Task: estimate the r2SCAN+rVV10 result for CsMo3Se3 (space group P63/m, no. 176).
Answer: real part of the dielectric function at 633 nm 14 and imaginary relative permittivity (2nk) at 633 nm 2.3

Q: What does r²SCAN give for LaCu2Zn (space group P63/mmc, no. 194)?
A: The La-5d N(EF) per eV per La atom is 1.38, the La-4f N(EF) per eV per La atom is 0.12, the Cu-3d N(EF) per eV per Cu atom is 0.092 and the Zn-3d N(EF) per eV per Zn atom is 0.011.

Q: What does r2SCAN+rVV10 give for In(101) on HfO2(210) (polar orthorhombic hafnia structure) (remark: this method failed a lab check: a work of adhesion's change between two substrates)?
A: The interfacial cleavage energy is 0.750 J m⁻², the work of adhesion (lesser of the work of separation and twice the metal surface energy) is 0.753 J m⁻² and the contact angle is 62.8 deg.

Task: estimate the r²SCAN result for CsKNaBP2 (space group P4/nmm, no. 129).
Answer: mass density 2.42 g/cm^3, energy relative to competing phases 32 meV atom⁻¹ and cohesive energy Ec 3.11 eV/atom

Q: What does r2SCAN with HSE06 band edges give for V(P) in LaSi2P6 (space group Cmc21, no. 36) (Wyckoff position 4a (0, 0.08, 0.72))?
A: The ZPL energy for electron capture by the -1 charge state is 0.75 eV and the classical barrier for electron capture by multiphonon emission at a center of charge -1 is 0.00 eV.

Q: What does mBEEF give for AuCd-type NbPt?
A: The mean density of states in a window of roughly ±0.2 eV centred on EF is 0.804 states/eV per atom and the average Fermi velocity is 4.271 10⁵ m/s.

Task: estimate the r2SCAN+rVV10 result for KEuGeS4 (space group P21).
Answer: shortest Ge–S distance 2.18 Å, shortest Eu–S distance 2.85 Å and shortest K–S distance 3.20 Å

Q: What does PET-OMAD-S (machine-learned potential) give for TaAg3Al2 (space group P63/mmc, no. 194) (remark: without LO-TO splitting)?
A: The highest optical phonon frequency at Γ is 313 cm-1.

Task: estimate the rVV10 result for a neutral V interstitial in VSn2Pt2Se10 (space group P-3m1) (45-atom cell).
Answer: max. displacement of host atoms 0.402 Å

Q: What does r2SCAN+rVV10 with HSE06 band edges give for Fm-3m Pb(111) on Pn-3m Cu2O(111) (remark: this method failed a lab check: a barrier's change between two metals on one substrate)?
A: The n-type SBH is 0.757 eV and the p-type SBH is 1.20 eV.

Task: estimate the r2SCAN+rVV10 with HSE06 band edges result for a film of Ru(0001) on Na2O(110) (antifluorite structure).
Answer: n-type SBH 0.781 eV

Task: estimate the MACE-MPA-0 (machine-learned potential) result for Ir2CoAl (space group P3m1).
Answer: bulk modulus K 219 GPa

Task: estimate the r²SCAN result for V5Mn6Si (space group Cmmm).
Answer: bulk modulus K 103 GPa

Q: What does r2SCAN+rVV10 give for Ca(NH3BH3)2(BH4)2 (space group Aea2, no. 41)?
A: The principal EFG component Vzz at the Ca site is 0.81 ×10²¹ V/m², the EFG asymmetry parameter η at the Ca site is 0.69, the Ca NQCC (absolute value) is 0.796 MHz, the highest pure quadrupole resonance frequency of calcium is 0.162 MHz, the principal EFG component Vzz at the N site is -2.55 ×10²¹ V/m² and the EFG asymmetry parameter η at the N site is 0.18.

Task: estimate the r2SCAN+D4 result for As2Te3 (space group P63).
Answer: bulk modulus K 13 GPa
Experimentally, As2Te3 (C2/m) has a bulk modulus of 24 GPa (powder, high-pressure X-ray diffraction).

Q: What does HSE give for Al(Ge) in barium digermanate (space group Cmce, no. 64) (frac. coords [0, 0.17, 0.82], Wyckoff symbol 8f) (remark: further charges may be stable)?
A: The transition level ε(0/−) measured from the VBM is 1.06 eV and the transition level ε(0/−) measured down from the CBM is 2.85 eV.

Task: estimate the rev-vdW-DF2 result for B3N2P (space group Fmm2, no. 42) (at 3 GPa).
Answer: cell volume per atom 10.6 Å³ per atom

Task: estimate the r2SCAN with HSE06 band edges result for O(F) in lead fluoride sulfate (space group C2/c, no. 15) (optimal growth conditions for forming the defect).
Answer: formation energy at the VBM for charge state +1 0.87 eV, formation energy at the VBM for charge state 0 1.39 eV and formation energy at the VBM for charge state -1 2.35 eV

Task: estimate the HSE06 + SOC result for electrons in Sr2WO5 (space group C2/c).
Answer: Seebeck coefficient (1e+18 cm⁻³ doping, 600 K) -625 μV K⁻¹, Seebeck coefficient (1e+19 cm⁻³ doping, 600 K) -428 μV K⁻¹, Seebeck coefficient (1e+20 cm⁻³ doping, 600 K) -243 μV K⁻¹ and Seebeck coefficient (1e+21 cm⁻³ doping, 600 K) -114 μV K⁻¹

Task: estimate the r²SCAN result for MgIr8 (space group I4/mmm, no. 139).
Answer: real part of the dielectric function at 633 nm -17 and imaginary relative permittivity (2nk) at 633 nm 37

Task: estimate the HSE result for Y3C2 (space group R-3m, no. 166).
Answer: bulk modulus K 57 GPa

Task: estimate the r2SCAN+rVV10 result for MgCd4Te5 (space group R3m) (at 300 K).
Answer: lattice thermal conductivity 4.2 W m⁻¹ K⁻¹, isotopically pure lattice thermal conductivity 4.2 W m⁻¹ K⁻¹, lattice contribution to the thermal conductivity with 100 nm grains 2.0 W m⁻¹ K⁻¹, lattice contribution to the thermal diffusivity 3.6 mm²/s, CV per unit volume 1.17 MJ/(m³ K) and anharmonic linewidth/frequency (heat-capacity-weighted, %) 2.2

Q: What does r²SCAN give for BaCe(AsO4)2 (space group P-3)?
A: The average Ba Bader charge is 1.70 e, the average Ce Bader charge is 2.53 e, the average As Bader charge is 2.82 e and the average O Bader charge is -1.23 e.

Q: What does PET-OMAD-S+D3(BJ) (machine-learned potential) give for β-indium monoselenide (uniaxial strain ε = -1% along [11-20]) (remark: without LO-TO splitting)?
A: The highest optical phonon frequency at Γ is 231 cm-1.
Experimentally, unstrained InSe (P63/mmc) has a highest zone-centre phonon of 227 cm⁻¹ (micro-Raman at room temperature).